orthorhombic CaRhIn (Pnma), (1 0 0) facet, terminated by Ca over In by r2SCAN meta-GGA -> workfunction 2.8 eV
IrBi2 (P21/c), (001) surface, ending in Bi over Bi and Ir by r²SCAN+rVV10 -> workfunction 4.4 eV
monoclinic HgIn4Te3 (P2/c), (1 1 1) facet by r²SCAN+rVV10 -> workfunction 4.3 eV
orthorhombic MnFe3Co (Cmmm), (0 1 0) facet, 9.9 Å slab by GGA-PBEsol -> workfunction 5.0 eV
orthorhombic MgTiPt2 (Pmmn), (2 1 1) facet by r2SCAN meta-GGA -> workfunction 4.3 eV
hexagonal Sc3Ru3GeP2 (P-62m), (11-21) facet, terminated by RuGe over Sc by r2SCAN meta-GGA -> workfunction 4.2 eV
monoclinic Sc3Bi2Te (C2/m), (1 0 -1) facet, terminated by Sc3Bi2Te over Sc3Bi2Te by r²SCAN+rVV10 -> workfunction 3.7 eV
hexagonal Ba5Ga5Sn (P-6m2), (0001) facet, terminated by Ba over BaGa by r2SCAN meta-GGA -> workfunction 2.3 eV
tetragonal CaB4 (P4/mbm), (1 0 1) facet by DFT-LDA -> workfunction 4.3 eV
Au8Sn (I4/mmm), (001) surface, 6.1 Å film by HSE12 -> workfunction 4.7 eV
hexagonal La2Ni2SbAs (P-6m2), (0001) facet, terminated by a half-occupied layer of La over NiAs by r2SCAN meta-GGA -> workfunction 2.0 eV
413 MAX phase AlTi4N3, (10-11) facet, terminated by N (out of TiN) over N, Ti, Ti (out of TiN) and Ti by r2SCAN meta-GGA -> workfunction 4.5 eV
orthorhombic Y2NiCu (Amm2), (1 0 0) facet, terminated by YCu over YNi by r2SCAN meta-GGA -> workfunction 3.3 eV
antiperovskite Fe3NiN, (1 1 1) facet, terminated by a half-occupied layer of N over Fe3Ni by r2SCAN meta-GGA -> workfunction 5.3 eV
orthorhombic LaCu2Al10 (Fmmm), (0 0 1) facet by r2SCAN meta-GGA -> workfunction 3.5 eV
WIrCo2 (Cmcm), (110) surface, 9.1 Å film by optB88-vdW -> workfunction 4.8 eV
hexagonal Fe3Sn, (10-10) facet by r2SCAN meta-GGA -> workfunction 4.5 eV
orthorhombic TmPtSi (Pnma), (0 0 1) facet, terminated by PtSi over Tm by r2SCAN meta-GGA -> workfunction 4.6 eV
EuNi2P4 (Fddd), (001) surface, ending in half a plane of Eu over 2 P by r2SCAN meta-GGA -> workfunction 3.3 eV
Ni2Ga (P63/mmc), (10-13) surface, no spin by r2SCAN meta-GGA -> workfunction 4.7 eV
2H-VSe2, two-dimensional (2D) nanosheet, 2 layers thick by HLE17 -> workfunction 7.0 eV; vs measured: VSe2 (P-3m1): work function 5 eV (film, 1 layer, 300 K, synchrotron photoemission)
hexagonal DyPdIn (P-62m), (11-21) facet, terminated by 2 Pd over 2 Dy by r2SCAN meta-GGA -> workfunction 3.6 eV
orthorhombic Fe5Ga3 (Cmmm), (0 1 0) facet, terminated by a half-occupied layer of Ga over Fe3Ga by r2SCAN meta-GGA -> workfunction 4.3 eV
Ga8Al3 (C2/m), (100) surface, 8.5 Å film by r2SCAN meta-GGA (remark: doubtful: the cells may differ in a second way, such as a distortion that only some of them made, so their differences needn't come from the stated change) -> workfunction 4.4 eV